DFT results

When Cu3VO5 (P2/c) is calculated with r2SCAN+U, the calculated least direct gap is 0.44 eV.

When PdAgP (F-43m) is calculated with r²SCAN, the volume is 16.8 Å³/atom.

We ran r2SCAN+D3(BJ) on SnSi2P3 (P1) and found that its hole mass (harmonic mean over directions) is 0.367 m_e, its highest zone-centre vibration of the computed cell is 519.2 cm⁻¹ and its energy of mixing from SiP and SnP in the R3m structure is 22.12 meV/atom.

We ran optPBE-vdW on CoZrSi (Pnma) and found that its volume is 15.0 Å³/atom.

When RhBiO3 (Pnma) is measured, the band gap is 1.3 eV (powder, diffuse reflectance). When RhBiO3 (I4/m) is calculated with HSE06, the calculated band gap is 1.21 eV.

We ran r²SCAN on Zn3Hf3C (Fd-3m) and found that its bulk modulus is 145 GPa.

When SbInS3 (R3c) is calculated with PBEsol, the formation energy is -0.40 eV/atom.

When Mo2Nb (Cmcm) is calculated with HISS+SOC, the density of states within about 0.2 eV of the Fermi level is 0.357 states/eV per atom.

We ran PBEsol on Ni4PdCo2Pt (Pmmm) and found that its lattice constant a is 3.587 Å, its lattice constant b is 3.608 Å, its lattice constant c is 7.179 Å, its density is 11.69 g/cm³, its mean distance to the nearest neighbour is 2.537 Å and its shortest distance from Ni to its first shell of neighbours is 2.536 Å.

We ran r2SCAN+rVV10 on Fddd TiSi2(001) on R-3m CaGa2As2(10-14) (remark: this method failed a lab check: work of separation) and found that its work of separation is 1.37 J/m².

We ran TM on BiCaBO4 (C2/m) and found that its electron effective mass is 0.70 m_e.

We ran r²SCAN on Sn4Ca4Sr3 (Immm) and found that its nearest neighbours (Sn–Sn) is 3.05 Å, its nearest neighbours (Ca–Sn) is 3.16 Å and its nearest neighbours (Sr–Sn) is 3.55 Å.